formula & space group & experiment & method & volume [Å³/atom] \\
\hline
Mo3CoNi2Si3 & Imm2 & - & PET-OMat-S (machine-learned potential) & 15 \\
monoclinic ordered HgS$_{0.25}$Se$_{0.75}$ & Pm & - & GGA-PBEsol & 28 \\
YScCu2O2Se2 & P4mm & - & r²SCAN & 16 \\
IrP2 & P21/c & - & r²SCAN & 15 \\
Y3Rh2In & P4/mmm & - & r²SCAN & 22 \\
tetragonal cobalt boride Co$_{6}$B & P4/nbm & - & r²SCAN & 10 \\
hexagonal Th$_{3}$PaAl$_{8}$ intermetallic & P6/mmm & - & r²SCAN & 23 \\
monoclinic VRh intermetallic & P2/m & VRh (P4/mmm): volume 13.58 Å³/atom (diffraction) & vdW-DF3-opt2 & 13 \\